Calculated properties

Q: What does r²SCAN+rVV10 give for amorphous (SiO2)0.64(ZnO)0.24(TiO2)0.12 (remark: a learned potential made the glass)?
A: The harmonic phonon specific heat at 500 K is 0.829 kJ/(kg K) and the harmonic phonon specific heat at 600 K is 0.876 kJ/(kg K).

Task: estimate the r²SCAN+rVV10 with HSE06 band edges result for the BN(100) [F-43m]/Pb2ZrTiO6(110) [I4mm] [perovskite (100)] heterointerface.
Answer: hole barrier from BN into Pb2ZrTiO6 0.89 eV

Q: What does r²SCAN+rVV10 give for Zr(0001) [P63/mmc] grown on Cr(111) [Im-3m]?
A: The work per unit area to separate the interface into two free surfaces is 3.89 J m⁻², the d_min (film–substrate) is 2.55 angstrom and the contact potential is 0.66 eV.

Q: What does DFT-r2SCAN give for the point defect Ni_Fe in iron thallium sulfide (Fe2TlS2) [I4/mmm, #139] (1 in 10)?
A: The N(E) within ~0.4 eV of EF is 0.637 states/eV per atom.

Task: estimate the PET-OMAD-S (machine-learned potential) result for cesium niobium iodide (Cs2NbI6) [Fm-3m, #225] (+1.2% biaxial strain in the (110) plane).
Answer: strain energy 0.779 meV atom⁻¹ and average in-plane normal stress (+ tensile, − compressive) 0.254 GPa

In experiments on CdTiO3 (R-3), the density is 5.8 g/cm³ (ilmenite). In experiments on CdTiO3 (R-3), the band gap is 3.98 eV (film, 125.07 nm, UV-Vis transmission).
Task: estimate the DFT-HSE06 result for ilmenite cadmium titanate.
Answer: computed smallest direct band-gap energy Eg,dir 4.75 eV, density 5.87 g/cm^3 and signed distance to the hull of all other phases (positive above) -20 meV atom⁻¹

Task: estimate the r²SCAN+rVV10 result for Cr(110) [Im-3m] grown on MoSe2(0001) [P63/mmc] (remark: this method failed a lab check: work of separation).
Answer: work per unit area to separate the interface into two free surfaces 1.44 J m⁻²

Task: estimate the DFT-PBEsol result for Na3LuCl6 [R3].
Answer: static dielectric constant ε0 6.4

Task: estimate the r²SCAN+rVV10 result for CsRbKH3 [P21/m].
Answer: a-axis hole effective mass 0.72 m_e, hole mass along the b-axis 4.6 m_e and hole effective mass perpendicular to the ab plane 9.1 m_e

Task: estimate the r²SCAN+rVV10 result for mercury zinc telluride (HgZnTe2) [Cm, #8].
Answer: K/G 2.59, longitudinal speed of sound 3.22 km s⁻¹, shear wave velocity 1.63 km s⁻¹, average acoustic velocity 1.82 km s⁻¹, Debye temperature θD 172 K and glass limit of κ_lat 0.36 W/(m K)

Task: estimate the r²SCAN + spin-orbit coupling result for intermetallic TiFe4Pd [F-43m, #216].
Answer: spin part of the magnetisation 1.37 T

Q: What does DFT-r2SCAN give for yttrium copper tin selenide (YCuSnSe3) [P21/m, #11]?
A: The mean Bader atomic volume of yttrium is 15.1 Å^3, the mean Bader atomic volume of copper is 13.5 Å^3, the mean Bader atomic volume of tin is 23.6 Å^3 and the mean Bader atomic volume of selenium is 31.8 Å^3.